We ran r²SCAN on La2RhIrIn4 (space group Amm2) and found that its E_above_hull is 2 meV atom⁻¹, its cohesive energy E_c is 4.49 eV atom⁻¹, its total density of states (TDOS) at E_F is 0.43 per eV per atom, its γ_bare is 8.08 mJ/(mol K²), its calculated density is 9.20 g/cm³ and its formation energy E_f calculated with spin–orbit coupling (SOC) is -0.731 eV atom⁻¹.
When chalcopyrite As2CdSi is calculated with PET-OMAD-S (machine-learned potential), the directionally averaged linear coefficient of thermal expansion (CTE) at 300 K is 6.104 10⁻⁶/K, the Grüneisen constant γ at 300 K is 0.747, the heat capacity at constant pressure (300 K) is 91.48 J/(mol K) and the S(298.15 K) is 135.72 J/(mol K). Experimentally, it has a standard entropy of 150.8 J/(mol K).
When orthorhombic Al3CoHf2Ir2Zr (space group Amm2) is calculated with r²SCAN, the E_above_hull is 37 meV atom⁻¹, the cohesive energy E_c is 6.19 eV atom⁻¹, the total density of states (TDOS) at E_F is 0.48 per eV per atom, the γ_bare is 10.08 mJ/(mol K²), the calculated density is 10.86 g/cm³ and the formation energy E_f calculated with spin–orbit coupling (SOC) is -0.842 eV atom⁻¹.
When Ta3Nb2CN4 (space group P3m1) is calculated with PBEsol+DMFT, the electronic specific heat coefficient is 6.83 mJ/(mol K²).
We ran PBEsol+DMFT on B2 RuZr and found that its electronic specific heat coefficient is 1.318 mJ/(mol K²).
We ran r²SCAN on cubic cobalt indium nitride Co3InN (space group Pm-3m) and found that its E_above_hull is 41 meV atom⁻¹, its cohesive energy E_c is 4.27 eV atom⁻¹, its total density of states (TDOS) at E_F is 0.31 per eV per atom, its γ_bare is 3.70 mJ/(mol K²) and its calculated density is 9.10 g/cm³.
We ran r²SCAN on tetragonal intermetallic Rh2AuSn2 (space group P4/mbm) and found that its E_above_hull is 61 meV atom⁻¹, its cohesive energy E_c is 4.49 eV atom⁻¹, its total density of states (TDOS) at E_F is 0.49 per eV per atom, its γ_bare is 5.80 mJ/(mol K²), its calculated density is 12.09 g/cm³ and its formation energy E_f calculated with spin–orbit coupling (SOC) is -0.319 eV atom⁻¹.
We ran r²SCAN on monoclinic intermetallic Mg3Au3Ga2 (space group C2/m) and found that its E_above_hull is 82 meV atom⁻¹, its cohesive energy E_c is 3.04 eV atom⁻¹, its total density of states (TDOS) at E_F is 0.32 per eV per atom, its γ_bare is 5.92 mJ/(mol K²), its calculated density is 9.45 g/cm³ and its formation energy E_f calculated with spin–orbit coupling (SOC) is -0.414 eV atom⁻¹.
We ran r2SCAN+rVV10 on triclinic C14H14Cu2I2N4 (space group P-1) and found that its lattice vibrational entropy at 50 K is 65 J/(mol K), its lattice vibrational entropy at 100 K is 158 J/(mol K), its lattice vibrational entropy at 200 K is 310 J/(mol K), its lattice vibrational entropy at 298 K is 432 J/(mol K), its lattice vibrational entropy at 600 K is 756 J/(mol K) and its lattice vibrational entropy at 1000 K is 1084 J/(mol K).
We ran r²SCAN on Ti4Ga2AlGe5 (space group I-4m2) and found that its E_above_hull is 26 meV atom⁻¹, its cohesive energy E_c is 4.40 eV atom⁻¹, its total density of states (TDOS) at E_F is 0.46 per eV per atom, its γ_bare is 13.0 mJ/(mol K²) and its calculated density is 6.27 g/cm³.
When 1T-NbSe2 (space group P-3m1) (+5.4% shear strain between [11-20] and [0001]) is calculated with PBEsol+DMFT, the electronic specific heat coefficient is 5.052 mJ/(mol K²). In experiments on NbSe2 (P63/mmc), the Sommerfeld coefficient is 19.08 mJ/(mol K²) (from 0.6 to 10 K, by relaxation calorimetry, on a single crystal).
We ran r²SCAN on hexagonal intermetallic Zr4Ga3 (space group P6/mmm) and found that its E_above_hull is 62 meV atom⁻¹, its cohesive energy E_c is 5.06 eV atom⁻¹, its total density of states (TDOS) at E_F is 0.35 per eV per atom, its γ_bare is 5.81 mJ/(mol K²) and its calculated density is 7.12 g/cm³.
When hexagonal strontium iridium germanide SrIr3Ge2 (space group P6/mmm) is calculated with r²SCAN, the E_above_hull is 45 meV atom⁻¹, the cohesive energy E_c is 5.71 eV atom⁻¹, the total density of states (TDOS) at E_F is 0.39 per eV per atom, the γ_bare is 5.52 mJ/(mol K²), the calculated density is 12.63 g/cm³ and the formation energy E_f calculated with spin–orbit coupling (SOC) is -0.534 eV atom⁻¹.
When Hg2AsF6 (space group C2/m) is calculated with r2SCAN+rVV10, the E_above_hull is 1 meV atom⁻¹, the cohesive energy E_c is 3.02 eV atom⁻¹, the total density of states (TDOS) at E_F is 0.04 per eV per atom, the γ_bare is 0.90 mJ/(mol K²), the calculated density is 6.90 g/cm³ and the formation energy E_f calculated with spin–orbit coupling (SOC) is -1.910 eV atom⁻¹.
When tetragonal intermetallic Sr8CoIrAu2 (space group I4/mmm) is calculated with PBEsol+DMFT, the electronic specific heat coefficient is 8.76 mJ/(mol K²).
We ran r²SCAN on cubic nickel aluminum phosphide NiAlP (space group F-43m) and found that its min. optical phonon freq. at Γ (imag. as negative) is 261.6 1/cm, its directionally averaged linear coefficient of thermal expansion (CTE) at 300 K is 10.97 10⁻⁶/K, its Grüneisen constant γ at 300 K is 1.815, its heat capacity at constant pressure (300 K) is 66.45 J/(mol K) and its S(298.15 K) is 68.64 J/(mol K).